Calculated properties

Compound & Space group & observed & Functional & Result \\
\hline
tetragonal Ni2RhZn4 & I4/mmm & - & r2SCAN & elastic shear modulus 56.8 GPa; Young's modulus 151 GPa; Poisson ratio 0.33; ρ 8.41 g/cm³; bulk modulus 146 GPa; universal anisotropy 2.6 \\
trigonal CaRuIrP2 & P3_221 & - & r2SCAN & elastic shear modulus 60.1 GPa; Young's modulus 159 GPa; Poisson ratio 0.32; ρ 7.45 g/cm³; bulk modulus 149 GPa; universal anisotropy 0.10 \\
orthorhombic ScZnGaAl & Pmmm & - & r2SCAN & elastic shear modulus 72.4 GPa; Young's modulus 172 GPa; Poisson ratio 0.19; ρ 5.19 g/cm³; bulk modulus 91.2 GPa; universal anisotropy 0.03 \\
orthorhombic ScRhZn2 & Pmmn & - & r2SCAN & elastic shear modulus 35.2 GPa; Young's modulus 96.6 GPa; Poisson ratio 0.37; ρ 7.60 g/cm³; bulk modulus 124 GPa; universal anisotropy 0.61 \\
La4Se7S & P1 & - & r2SCAN & elastic shear modulus 36 GPa; Young's modulus 92 GPa \\
Zr3AlC2 MAX phase & - & - & r2SCAN+rVV10 & elastic shear modulus 115 GPa; Young's modulus 275 GPa \\
tetragonal LiCoGa5 & P4/mmm & - & r2SCAN & elastic shear modulus 41 GPa; Young's modulus 106 GPa \\
LiTlHPO3 & C2 & density 4.91 g/cm³ (monoclinic, single crystal) & r2SCAN+rVV10 & elastic shear modulus 11.2 GPa; Young's modulus 29.8 GPa; Poisson ratio 0.34; ρ 5.12 g/cm³; bulk modulus 27.8 GPa; universal anisotropy 0.87 \\
monoclinic MgZn3O4 & Cm & - & r2SCAN & elastic shear modulus 44 GPa; Young's modulus 120 GPa \\
rhombohedral Sc2SnC & R-3m & - & r2SCAN & elastic shear modulus 65.3 GPa; Young's modulus 161 GPa; Poisson ratio 0.23; ρ 5.01 g/cm³; bulk modulus 99.5 GPa; universal anisotropy 0.17 \\
Ni5B3 & I4/mcm & - & r2SCAN & elastic shear modulus 98 GPa; Young's modulus 262 GPa \\
monoclinic La2Mg3Rh2 & C2/m & - & r2SCAN & elastic shear modulus 21.2 GPa; Young's modulus 57.1 GPa; Poisson ratio 0.35; ρ 5.76 g/cm³; bulk modulus 60.3 GPa; universal anisotropy 1.8 \\
orthorhombic ScZrNi2 & Amm2 & - & r2SCAN & elastic shear modulus 35.1 GPa; Young's modulus 96.1 GPa; Poisson ratio 0.37; ρ 6.42 g/cm³; bulk modulus 122 GPa; universal anisotropy 0.67 \\
Y4GeSe3 & I4/mmm & - & r2SCAN & elastic shear modulus 50.5 GPa; Young's modulus 125 GPa; Poisson ratio 0.24; ρ 5.66 g/cm³; bulk modulus 78.8 GPa; universal anisotropy 0.95 \\
trigonal Ca4Ta2O9 & P-3c1 & - & r2SCAN & elastic shear modulus 57 GPa; Young's modulus 148 GPa \\
(C12H10O4N2)Cl2 & C2 & - & r2SCAN+rVV10 & elastic shear modulus 6.9 GPa; Young's modulus 18.5 GPa; Poisson ratio 0.34; ρ 1.66 g/cm³; bulk modulus 15.3 GPa; universal anisotropy 3.5 \\
rhombohedral Mg2Hf3N2 & R-3m & - & r2SCAN & elastic shear modulus 75 GPa; Young's modulus 184 GPa \\
chalcopyrite GaAlP2 & - & - & r2SCAN & elastic shear modulus 54.4 GPa; Young's modulus 136 GPa; Poisson ratio 0.25; ρ 3.23 g/cm³; bulk modulus 89.2 GPa; universal anisotropy 0.47 \\
orthorhombic Ba2GaAl3 & Pmm2 & - & r2SCAN & elastic shear modulus 27.8 GPa; Young's modulus 67.2 GPa; Poisson ratio 0.21; ρ 3.84 g/cm³; bulk modulus 37.7 GPa; universal anisotropy 0.19 \\
rock-salt VC & Fm-3m & shear modulus 159 GPa, Young's modulus 430 GPa (polycrystal, ultrasonic) & r2SCAN & elastic shear modulus 229 GPa; Young's modulus 555 GPa \\
fluorite-type MnF2 & - & MnF2 (rutile, P42/mnm): shear modulus 30.84 GPa (298 K, Hill average from single-crystal elastic constants, resonance) & r2SCAN & elastic shear modulus 36 GPa; Young's modulus 99 GPa \\
monoclinic BaGa2SnS6 & C2/c & - & r2SCAN+rVV10 & elastic shear modulus 21.6 GPa; Young's modulus 57.0 GPa; Poisson ratio 0.32; ρ 4.12 g/cm³; bulk modulus 52.7 GPa; universal anisotropy 1.2 \\
orthorhombic FeSeO4 & Pmn2_1 & - & r2SCAN+U & elastic shear modulus 37.0 GPa; Young's modulus 95.6 GPa; Poisson ratio 0.29; ρ 4.51 g/cm³; bulk modulus 77.0 GPa; universal anisotropy 0.20 \\
D019 Fe3Ge & P6_3/mmc & - & r2SCAN & elastic shear modulus 57 GPa; Young's modulus 151 GPa \\